Calculated properties

HSE06 gives BaCuF4 [Cmcm, No. 63] a volume of 14.6 A^3/atom. Experiment gives BaCuF4 (Cmc21) a volume of 14.46 Å³/atom (diffraction).
PBE predicts that Na3As-type Li3P has a volume of 15.1 A^3/atom. As measured, it has a volume of 14.63 Å³/atom (167 K, diffraction).
PBEsol gives AlB2-type MoB2 (pressure: 16 GPa) a volume of 8.2 A^3/atom. In experiments on MoB2 (P6/mmm) at ambient pressure, the volume is 8.14 Å³/atom (diffraction).
Stillinger-Weber (force field) gives Zn4Te3Se [P-43m, No. 215] a volume of 26.9 A^3/atom.
PBE gives HfRuNiSi2 [I-4m2] a volume of 14.6 A^3/atom.
r2SCAN gives Y6Se11 [C222, No. 21] a volume of 23.7 A^3/atom.
HSE06 gives Ra2CuScO4 [P4/mmm, No. 123] a volume of 17.6 A^3/atom.
r²SCAN+U+rVV10 predicts that KCoVO4 [R-3, No. 148] has a volume of 15.0 A^3/atom.
PBE gives Ca2TeSe [P4/mmm, No. 123] a volume of 29.8 A^3/atom.
r2SCAN predicts that wurtzite CdTe has a volume of 35.4 A^3/atom. In experiments on CdTe (F-43m), the volume is 34.01 Å³/atom (diffraction).
LAK predicts that CsCl-type LiAg has a volume of 16.7 A^3/atom. As measured, it has a volume of 15.90 Å³/atom (diffraction).
HSEsol gives Tl2PtCl6 [Fm-3m] a volume of 25.6 A^3/atom. When it is measured, the volume is 25.79 Å³/atom (diffraction).
PBE+U predicts that macedonite (PbTiO3) ((001) in-plane biaxial strain of -1.6%) has a volume of 13.3 A^3/atom. Measurements on unstrained PbTiO3 (P4mm) find a volume of 12.66 Å³/atom (90 K, diffraction).
MACE-MPA-0 (machine-learned potential) gives WMoGe2Si2 [P4mm, No. 99] a volume of 14.4 A^3/atom.
r2SCAN gives Ho2MgSi2 [P4/mbm] a volume of 21.2 A^3/atom.
r2SCAN gives V2IrBe3 [R-3m, No. 166] a volume of 10.9 A^3/atom.
optB86b-vdW predicts that NbMoN [P4/nmm, No. 129] has a volume of 12.4 A^3/atom.
PBE predicts that CsTe [P-62m] has a volume of 55.4 A^3/atom.
r2SCAN predicts that Cs3VO(CO3)(O2)2 [Cm, No. 8] has a volume of 19.0 A^3/atom. In the lab, Cs3VO(CO3)(O2)2 (Cm) shows a volume of 18.91 Å³/atom (296 K, diffraction).
r²SCAN+U gives Cs2MnCl4 [I4/mmm] a volume of 32.3 A^3/atom.
LAK gives alpha-quartz SiO2 (pressure: 8 GPa) a volume of 11.0 A^3/atom. When SiO2 (P3221) at ambient pressure is measured, the volume is 12.55 Å³/atom (diffraction).
PET-OMat-S (machine-learned potential) predicts that ZrTi2C3 [I4/mmm, No. 139] has a volume of 11.3 A^3/atom.
EAM (force field) gives W7Ta [P-4m2, No. 115] a volume of 16.8 A^3/atom.
PBEsol gives BaAlSiH [P3m1] a volume of 20.4 A^3/atom.
PET-MAD-S 1.6 (machine-learned potential) gives rutile-type RhO2 ((110) in-plane biaxial strain of -1.5%) a volume of 10.2 A^3/atom.
PBEsol predicts that LiH [Fm-3m] has a volume of 7.8 A^3/atom. When LiH (Fm-3m) is measured, the volume is 8.16 Å³/atom (diffraction).
rev-vdW-DF2 gives BaPbO2 [Cc] a volume of 20.1 A^3/atom.
r2SCAN predicts that ω-Ti (+0.5% axial strain in the [1-100] direction) has a volume of 17.1 A^3/atom. As measured, unstrained Ti (P63/mmc) has a volume of 17.66 Å³/atom (diffraction).
r2SCAN gives Ba6CdSn3Nb2O18 [I4mm, No. 107] a volume of 14.3 A^3/atom.
r2SCAN predicts that Ca(ClO2)2 [Ccce, No. 68] has a volume of 14.7 A^3/atom. In experiments on it, the volume is 14.84 Å³/atom (293 K, diffraction).
r²SCAN+rVV10 gives Cs2MnAuAs [P4/nmm, No. 129] a volume of 37.2 A^3/atom.
HSEsol gives rhombohedral CsGeCl3 [R3m, No. 160] a volume of 31.2 A^3/atom.